Simulation summary

[HSE06] tin selenohypodiphosphate (space group P2_1/c), Sb_Se center, site 4e at 0.29 0.7 0.96: transition level above valence band (+3/-1) = 0.62 eV, transition level below conduction band (+3/-1) = 1.09 eV
[r2SCAN] GaSn2 (space group C2/m): plasma frequency = 9.55 eV, rms Fermi velocity = 13.5 ×10⁵ m/s, resistivity times mean free path = 7.61 ×10⁻¹⁶ Ω m², lowest plasma frequency = 9.16 eV, highest plasma frequency = 9.88 eV, resistivity times mean free path along best axis = 7.15 ×10⁻¹⁶ Ω m²
[rev-vdW-DF2] Zr3CuAl3Ge2 (space group P-62m), neutral V_Al center, 27-atom cell, from the pure elements (remark: doubtful: it includes the strain energy of another functional's geometry): defect formation energy = 1.8 eV
[r2SCAN] TiRh2Pt5BeSi (space group I4mm), (116) surface: surface energy = 2.1 J/m²
[r2SCAN] Y2Pd3P (space group Fmmm): interband ε2 (0.5 eV) = 48, interband ε2 (0.75 eV) = 40, interband ε2 (1 eV) = 33, interband ε2 (1.25 eV) = 30, interband ε2 (1.5 eV) = 25, interband ε2 (2 eV) = 20
[r2SCAN+rVV10] C12H10Cl2HgN2O4 (space group P-1): vibrational free energy (50 K) = 186 meV/atom, vibrational free energy (100 K) = 184 meV/atom, vibrational free energy (200 K) = 176 meV/atom, vibrational free energy (298 K) = 164 meV/atom, vibrational free energy (600 K) = 106 meV/atom
[r2SCAN] CaZn11 (space group I41/amd), (211) surface: surface energy = 1.1 J/m²
[r2SCAN+rVV10] C7H7ClCoN2O4 (space group C2/c): field gradient Vzz (Co) = 10.8 ×10²¹ V/m², field gradient's asymmetry (Co) = 0.31, quadrupole coupling size (Co) = 110 MHz, highest NQR line (Co) = 23.3 MHz, field gradient Vzz (N) = -4.60 ×10²¹ V/m², field gradient's asymmetry (N) = 0.02
[r2SCAN+rVV10] Ni2SbSe2 (space group P6_3/mmc) (remark: metallic, and in good metals electrons carry most of the heat): bulk over shear modulus = 2.40, longitudinal sound speed = 3.70 km/s, transverse sound speed = 1.91 km/s, mean sound speed = 2.14 km/s, Debye temperature = 243 K, minimum lattice thermal conductivity = 0.61 W/(m K)
[r2SCAN+U] Cs2UOBr5 (space group I4mm): mean Bader charge (Cs) = 0.88 e, mean Bader charge (U) = 2.46 e, mean Bader charge (O) = -0.97 e, mean Bader charge (Br) = -0.65 e
[r2SCAN shifted to the HSE06 gap] LiTlNbF6 (space group P-31c): computed onset above band gap = 3.84 eV, onset of direct absorption at 10 per μm = 6.36 eV, direct absorption at 589 nm = 0.00 per μm, efficiency of an ideal solar cell 0.5 μm thick by direct absorption = 1.5 %
[r2SCAN] ScNi2Si2 (space group P4/nmm): absorption of a small sphere in water (400 to 700 nm) = 17 μm²/μm³, absorption of a small sphere in water (700 to 1350 nm) = 8.0 μm²/μm³
[r2SCAN] Zr3NiCu2 (space group Cmmm): mean Bader basin volume (Zr) = 15.4 Å³, mean Bader basin volume (Ni) = 19.0 Å³, mean Bader basin volume (Cu) = 18.3 Å³
[r2SCAN] Sr3Ge4 (space group Immm): mean Bader charge (Sr) = 1.32 e, mean Bader charge (Ge) = -0.99 e
[r2SCAN+rVV10] SiBAsO6 (space group P2_1) (remark: or more): hole mass in the heaviest direction = 50 mₑ
[r2SCAN+rVV10] C26H28CoN6O8 (space group P-1): distance to the next valence band of its spin = 0.09 eV, distance to the valence top of the other spin = 0.32 eV
[r2SCAN] Y7Zn3 (space group Amm2): shear modulus = 21.4 GPa, Young's modulus = 55.9 GPa, Poisson ratio = 0.31, density = 5.09 g/cm³, hydrostatic bulk modulus = 47.8 GPa
[r2SCAN] La3GaO6 (space group Cmc2_1): highest phonon frequency = 646 cm-1, highest longitudinal phonon frequency at gamma = 644 cm-1, mean phonon frequency = 289 cm-1, Debye temperature of the mean phonon frequency = 554 K, widest phonon gap = 48 cm-1, zero point energy = 53.7 meV/atom
[MACE-MPA-0 (machine-learned potential)] Ir2Ni4Ga2C (space group P4/mmm): elastic constant C44 = 74.41 GPa, Poisson's ratio (Hill average) = 0.348, longitudinal speed of sound in a polycrystal = 4.841 km/s, transverse speed of sound in a polycrystal = 2.339 km/s, elastic Debye temperature = 341.7 K
[PBEsol + SOC] A15 tungsten: highest phonon energy = 32 meV
[r2SCAN+rVV10] CsTlAs (space group C2/m): field gradient Vzz (As) = 17.0 ×10²¹ V/m², field gradient's asymmetry (As) = 0.58, quadrupole coupling size (As) = 128 MHz, highest NQR line (As) = 67.6 MHz
[r2SCAN] Ni8GaGe2 (space group C2/m): mean Bader basin volume (Ni) = 11.0 Å³, mean Bader basin volume (Ga) = 11.6 Å³, mean Bader basin volume (Ge) = 12.5 Å³
[r2SCAN+rVV10 with HSE06 band edges] Ba2Ge2Te5 (space group Pna2_1), Br_Te center, site 4a at 0.08 0.7 0.55: emission width at 300 K (hole capture at charge 0) = 0.31 eV
[r2SCAN] Sr5Ir6O18 (space group Im-3): states at the Fermi level per eV per atom of its element (Sr 4d) = 0.053, states at the Fermi level per eV per atom of its element (Ir 5d) = 1.26, states at the Fermi level per eV per atom of its element (O 2p) = 0.29
[r2SCAN] Rb6SiF12 (space group R-3): volume = 21 Å³ per atom
[r2SCAN+U] Sr4NiFe3O12 (space group Im-3m): field gradient Vzz (Sr) = -0.48 ×10²¹ V/m², field gradient's asymmetry (Sr) = 0.00, quadrupole coupling size (Sr) = 3.53 MHz, highest NQR line (Sr) = 0.589 MHz, field gradient Vzz (Ni) = 0.00 ×10²¹ V/m², field gradient Vzz (Fe) = -2.11 ×10²¹ V/m²
[r2SCAN] Hf2Co (space group Pnma): reflectance (450 nm) = 53 %, reflectance (550 nm) = 49 %, reflectance (633 nm) = 51 %, reflectance (650 nm) = 53 %
[r2SCAN] BaMg2InGa (space group I4mm): wavelength (dip in reflectance) = 430 nm, reflectance (dip in reflectance) = 42 %
[DD-RSH-CAM] indium gallium zinc oxide (space group R3m), Pb_Zn center (remark: further charges may be stable): transition level above valence band (+2/+1) = 3.08 eV, transition level below conduction band (+2/+1) = 1.39 eV, transition level above valence band (+1/0) = 3.31 eV, transition level below conduction band (+1/0) = 1.16 eV
[r2SCAN+U] AgV2(PO4)3 (space group R-3c): bulk over shear modulus = 2.98, longitudinal sound speed = 7.61 km/s, transverse sound speed = 3.67 km/s, mean sound speed = 4.12 km/s, Debye temperature = 528 K, minimum lattice thermal conductivity = 1.5 W/(m K)
[r2SCAN] scandium fluoride (space group Pm-3m): bulk modulus = 99 GPa [observed: bulk modulus 60 GPa (powder, high-pressure diffraction in silicone oil)]
[r2SCAN] MoAs (space group P-6m2): energy of formation = -0.3 eV per atom